{"formula": "tetragonal silver aluminium telluride", "sg": "P-4m2", "case": "temperature: 300, carriers: holes, doping: 19", "xc": "derived from HSE06 and from r2SCAN's bands with HSE06's correction to the gap (with spin-orbit coupling)", "calculated band gap in the presence of spin-orbit coupling [eV]": 1.29, "measured": "AgAlTe2 (I-42d): band gap 2.35 eV"}
{"formula": "LaLuS3", "sg": "Cmcm", "case": "gap: HSE06, wavelength: 589, thickness: 500", "xc": "HSE06, changed by as much as spin-orbit coupling changes PBE's", "calculated band gap in the presence of spin-orbit coupling [eV]": 1.53}
{"formula": "calcite-type InBO3", "sg": "R-3c", "case": "temperature: 300, bands: hse06, carriers: holes, doping: 19", "xc": "derived from HSE06 and from r2SCAN's bands fitted to HSE06's (with spin-orbit coupling)", "calculated band gap in the presence of spin-orbit coupling [eV]": 4.70, "measured": "band gap 5.3 eV (calcite type, powder)"}
{"formula": "rhombohedral LiSbTe2", "sg": "R-3m", "case": "temperature: 300, carriers: holes, doping: 19", "xc": "r2SCAN's bands with HSE06's correction to the gap (with spin-orbit coupling)", "calculated band gap in the presence of spin-orbit coupling [eV]": 0.85}